Computed values

crystal; space group; case; theory; remark; calculated smallest direct gap [eV]; experiment
rhombohedral Cd4ZnS5; R3m, No. 160; -; vdW-DF2; -; 0.972; -
rhombohedral Al7P4Sb3; R3, No. 146; under biaxial strain of -3% in the (11-20) plane, other dimensions fixed; r2SCAN meta-GGA; -; 1.711; -
beta-BiI; C2/m, No. 12; -; HSE06 hybrid DFT; -; 1.192; band gap 0.12 eV (at 316 K, by angle-resolved photoemission, on a single crystal)
rhombohedral AuSbSe2; R-3m, No. 166; cell parameters taken from AuIrSe2; HSE06 hybrid DFT; -; 1.226; -
tetragonal InAl2P3; I-4m2, No. 119; -; DD-r2SCANH; -; 2.690; -
RbPbIrH6; P3m1; -; HSE06 hybrid DFT; -; 3.145; -
tetragonal InGa2P2As; I-4m2, No. 119; pressurized to 1 GPa; HSE06 hybrid DFT; -; 1.683; -
gamma-Si3N4; Fd-3m; +0.8% uniaxial strain along [110]; r2SCAN0; -; 5.809; unstrained Si3N4 (c (cubic), Fd-3m): band gap 4.8 eV
ZrTiSi2O8; C222; -; DFT-LDA; -; 2.277; -
monoclinic Mo2SSe2Te; Pm, No. 6; -1% (001) biaxial strain; HISS; -; 1.812; -
HfSi5C6; R3; -1.5% biaxial strain in the (0001) plane; r2SCAN meta-GGA; -; 2.433; -
monoclinic C10H6B2F4N4; C2/m, No. 12; pressurized to 4 GPa; evGW0@r2SCAN; -; 6.633; -
tetragonal Sr2SeH2; I4/mmm, No. 139; -; r2SCAN-L; -; 2.584; -
orthorhombic Ca2SnTe3; Immm, No. 71; -; HSEsol; -; 1.530; -
orthorhombic Sn2SeTe; Pmn21, No. 31; -; TASK; -; 1.429; -
orthorhombic ICl; Cmcm, No. 63; -; HSE06+D3; -; 2.863; -
hexagonal RbLuTe2; P63/mmc, No. 194; -; DFT-LDA; -; 1.865; -
tetragonal AuAlSe2; P42/m, No. 84; cell parameters taken from AgAlSe2; RS-DDH; -; 4.453; -
triclinic InAu2AsS4; P1, No. 1; cell parameters taken from InAu2AsSe4; evGW0@r2SCAN; -; 2.484; -
Cu2GeSSe2; Cmc21; -; B3LYP; -; 1.256; -
chalcopyrite AgInSe2; -; under biaxial strain of +1% in the (110) plane, other dimensions fixed; PBE0; -; 1.553; unstrained AgInSe2 (chalcopyrite, I-42d): band gap 1.24 eV
cubic Li2MoSe4; Fd-3m, No. 227; -; evGW0@r2SCAN; -; 1.398; -
orthorhombic InAlS3; Cmc21, No. 36; ultrathin sheet, layer number N = 1; HSE06+D3; -; 3.359; -
rhombohedral LiHgSeH; R-3m, No. 166; -; HSE06 hybrid DFT; -; 1.812; -
orthorhombic In2Te3; Cmc21, No. 36; -; HSE12; -; 1.212; In2Te3 (F-43m): smallest direct gap 1.14 eV (298 K)
YAlN2; P2/m; -; GW (G₀W₀@HSE06); -; 1.944; -
rhombohedral Ca2PtSe; R-3m, No. 166; -; mBJ; -; 1.396; -
tetragonal CsLiO; P4/nmm, No. 129; -; HSE06 hybrid DFT; -; 2.998; -
La2AsN; P4/mmm; -; HSEsol; doubtful: the gap is so narrow that the bands may be crossed or inverted; 0.088; -
orthorhombic Rb3K3Hg3Te2Se; Imm2, No. 44; pressurized to 4 GPa; M08-HX; -; 4.633; -
Li2CaMgBr4Cl2; P1; +1% uniaxial strain along [010]; DFT (PBEsol); -; 4.561; -
V2O5; Pbam; +1.5% shear strain between [010] and [001]; HSE06 hybrid DFT; -; 2.563; unstrained V2O5 (Pmmn): smallest direct gap 2.3 eV (powder, diffuse reflectance)